First-principles data

Q: What does r2SCAN+U give for Li3Mg2PuO6 in C2/m?
A: The mean atomic volume is 10.2 Å³/atom.

Task: estimate the r2SCAN+rVV10 result for ordered Cs0.5K0.5I0.5Br0.5 in R3m.
Answer: mean atomic volume 44.8 Å³/atom

Task: estimate the DFT-r2SCAN result for ZnNiAl4O8 in F-43m.
Answer: mean atomic volume 9.4 Å³/atom

Task: estimate the DFT (LDA) result for Ti2Se3 in R-3m.
Answer: mean atomic volume 19.6 Å³/atom

Q: What does WC give for LiSrZnF6 in P312?
A: The mean atomic volume is 13.4 Å³/atom.

Task: estimate the r2SCAN+rVV10 result for Ga2GeSb2Te7 in P-3m1.
Answer: mean atomic volume 29.3 Å³/atom

In experiments on YbAgGe (P-62m), the volume is 19.81 Å³/atom (diffraction).
Q: What does rev-vdW-DF2 give for YbAgGe in P-62m?
A: The mean atomic volume is 20.5 Å³/atom.

Q: What does r2SCAN+rVV10 give for AuNbSbTe4 in Pnma?
A: The mean atomic volume is 28.6 Å³/atom.